Simulation summary

1. zirconium titanium palladium antimonide (Zr2TiPd4Sb4) (I-42m), free carriers (electrons): r2SCAN + SOC (remark: The undoped crystal's own electrons and holes change the coefficient by 10 μV/K or more up to 10¹⁸ per cm³ at 600 K and up to 10¹⁹ at 900 K, and the second set's often at heavier doping and lower temperature too. Those values hang on the gap, and on giving electrons and holes the same relaxation time. HSE06 gives these bands a gap of 0.79 eV) Seebeck coefficient at 600 K (doping 1e+18 per cm³) -542 μV/K, Seebeck coefficient at 600 K (doping 1e+19 per cm³) -491 μV/K, Seebeck coefficient at 600 K (doping 1e+20 per cm³) -301 μV/K, Seebeck coefficient at 600 K (doping 1e+21 per cm³) -133 μV/K
2. NaInSiO3 (Cc): DFT (r2SCAN) density 4.02 g/cm³, energy above competing phases 105 meV/atom, cohesive energy 4.98 eV/atom
3. InGa3N4 (Cm), N on Ga's site, site 2a at 0.5 0 0.5: r2SCAN with HSE06 band edges (remark: further charges may be stable) emission width at 300 K (electron capture at charge +2) 0.41 eV
4. intermetallic Y2TiAg6 (P6/mmm): MACE-MPA-0 (machine-learned potential) bulk modulus 73 GPa
5. intermetallic ScMnCu4In2 (P4/mmm): DFT (r2SCAN) permittivity at 633 nm (ε1) -5.1, permittivity at 633 nm (ε2) 14
6. TaSbF10 (P-1): r2SCAN+rVV10 shifted to the HSE06 gap refractive index at 589 nm (at 25° from b) 1.49, refractive index at 589 nm (at 4° from a) 1.50, refractive index at 589 nm (at 26° from c) 1.53
7. CdZnSb2 (Pca21), temperature: 600, bands: hse06, carriers: holes, doping: 19: phonons at Γ and the response to a field (r2SCAN) static permittivity, as AMSET was given it 30.8, polar phonon's effective energy 9 meV
8. Ge6SSeTe4 (Pm), neutral selenium antisite on the germanium site (Se_Ge) (next to 1 S), 24-site supercell, all Δμ = 0 relative to the elemental phases: hybrid DFT (HSE06) (remark: doubtful: it includes the strain energy of another functional's geometry) formation energy 0.8 eV
9. amorphous (SnO2)0.58(ZnO)0.42: r2SCAN+rVV10 (remark: a learned potential made the glass; this method failed its lab check; its conductivities tend to be low) Allen-Feldman thermal conductivity at 300 K 0.835 W/(m K), thermal diffusivity at 300 K 0.321 mm²/s
10. NaCa2IO6 (P2_1/c), fluorine on the oxygen site (F_O), 4e (0.26, 0.73, 0.43): r2SCAN with HSE06 band edges transition level above valence band (+1/0) 3.00 eV, transition level below conduction band (+1/0) 1.89 eV, transition level above valence band (0/-1) 3.35 eV, transition level below conduction band (0/-1) 1.54 eV
11. mercury gallium selenide (Hg6Ga2Se9) (P-4n2): hybrid DFT (HSE06) computed band gap 0.8 eV
12. potassium arsenide (K3As) (P6_3/mmc): strained cells' levels (r2SCAN, without spin-orbit coupling) electrons' deformation potential 0.5 eV
13. BiCoO(AsO4) (P-1), at T = 600 K: r2SCAN+U frequency below which heat is carried in 100 nm grains (50%) 46 cm-1, frequency below which heat is carried in 100 nm grains (90%) 230 cm-1
14. lithium manganese arsenate (LiMnAsO4) (Pnma): r2SCAN+U Neel temperature 34 K, mean field temperature 51 K, Curie Weiss temperature -61 K, magnon bandwidth 5.7 meV, fastest magnon speed 2.2 km/s
15. strontium lead telluride (SrPb2Te3) (P-3m1), in the unit cell of SrSn2Te3: hybrid DFT (HSE06) computed band gap 1.7 eV
16. intermetallic Ru3Au5 (Pmmn): DFT (r2SCAN) formation energy 0.0 eV per atom
17. intermetallic SrMg2Sn2 (P4/nmm): DFT (r2SCAN) formation energy -0.5 eV per atom
18. WMoSSe3 (P3m1): rVV10 (remark: without LO-TO splitting) highest zone-center phonon frequency 410 cm⁻¹
19. Li5SbTe (I4_1md): hybrid DFT (HSE06) computed band gap 1.9 eV
20. Y6Bi2AsTe3 (C2/m): r2SCAN+rVV10 mean Bader charge (Y) 1.69 e, mean Bader charge (Bi) -1.77 e, mean Bader charge (As) -2.12 e, mean Bader charge (Te) -1.50 e
21. calcium aluminum phosphide (Ca3Al2P4) (C2/c), V_Ca migration, ion charge: 2, path: the easiest that leads in all three directions: r2SCAN on a learned potential's paths migration barrier in all three directions 1.77 eV
22. Cu2ZnSiTe2Se2 (Fmm2): DFT (r2SCAN) strongest infrared line 342 cm-1, strongest infrared line's intensity 353 km/mol, total infrared intensity 1335 km/mol, highest polar longitudinal frequency 381 cm-1
23. Ta4BN (I-4m2): SevenNet-l3i5 (machine-learned potential) lowest optical phonon at the zone centre (negative if imaginary) 108.5 cm⁻¹
24. barium chromium sulfide (Ba3CrS5) (P6_3/mcm): DFT (r2SCAN) largest atomic moment 2.72 μB, magnetisation 0.00 T, size of the spin polarisation at Fermi level 0.00 %, lead of parallel spins over the best other order -35 meV per magnetic atom [expt.: Ba3CrS5 (hexagonal, dimerized face-sharing CrS6 chains, P-62c): ordered moment 1.03 μB (for Cr, 4 K, neutron powder diffraction)]